First-principles data

1. monoclinic Ti(IO3)2F2 (P21, #4): r2SCAN+rVV10 calculated minimum direct energy gap 3.41 eV, calculated band gap in the presence of spin-orbit coupling 3.18 eV
2. orthorhombic Ti2Co (Cmcm, #63): r2SCAN wavelength of the reflectance dip 600 nm, minimum reflectance of the dip 52 %
3. TiNi2Zn (P4/mmm): PBEsol elastic stiffness c13 145.6 GPa, elastic stiffness c33 215.0 GPa, elastic stiffness c44 76.89 GPa, Hill-averaged Poisson ratio 0.360, longitudinal wave speed cL in a polycrystal 5.570 km s⁻¹, aggregate shear-wave velocity VS 2.608 km s⁻¹
4. tetragonal PrPdSb2 (P4/nmm, #129): r2SCAN+rVV10 lightness (L*) 72, CIELAB a* 8, b* coordinate in CIELAB colour space -1, C*ab 8
5. orthorhombic lithium peroxide (Pnma, #62), (001) facet, 6.2 Å thick film: r2SCAN+rVV10 conduction band minimum below the vacuum level 1.87 eV
6. monoclinic HfTi2S3Se3 (Cm, #8): r2SCAN+D3(BJ) V/N 21.5 Å^3/atom
7. triclinic PtGaF6 (P-1, #2): r2SCAN B/G ratio 1.48, longitudinal wave speed cL 3.59 km s⁻¹, transverse acoustic velocity 2.14 km s⁻¹, mean sound velocity vm 2.37 km s⁻¹, Debye temperature θD 305 K, amorphous limit of the lattice thermal conductivity 0.82 W/mK
8. tetragonal PtTiO4 (I41md, #109): r2SCAN (remark: signs depend on the cell's orientation) piezoelectric polarisation per unit strain, e15 0.29 C/m2, piezoelectric polarisation per unit strain, e31 -0.14 C/m2, piezoelectric polarisation per unit strain, e33 -0.49 C/m2
9. tetragonal Han blue (P4/ncc, #130): r2SCAN E_f -2.81 eV atom⁻¹
10. tetragonal SbSO (I4/mmm, #139), under an applied pressure of 6 GPa: HSE06 calculated electronic band gap 0.00 eV
11. orthorhombic RbNa2As (Pmmn, #59): r2SCAN Debye temperature from elastic wave velocities 190.1 K
12. In6NP3As2 (Pm), Ge substituting for In (site 2 of 6), 1 in 12: HSE06 (remark: doubtful: it includes the strain energy of another functional's geometry) ΔE_sub 0.53 eV
13. tetragonal Th4AuBi2As (P4/mmm, #123): r2SCAN+rVV10 V/N 27.5 Å^3/atom
14. monoclinic copper germanate (P21/c, #14): r2SCAN bulk modulus B0 181 GPa [observed: CuGeO3 (Pmma): bulk modulus 40 GPa]
15. triclinic K4PtP2S8 (P-1, #2): r2SCAN+rVV10 average QTAIM atomic volume of K 21.3 Å3, average QTAIM atomic volume of Pt 22.2 Å3, average QTAIM atomic volume of P 10.5 Å3, average QTAIM atomic volume of S 31.6 Å3
16. orthorhombic rubidium titanyl phosphate (Pna21, #33): r2SCAN calculated electronic band gap 3.55 eV [observed: optical gap 3.35 eV (along b, polarized transmission)]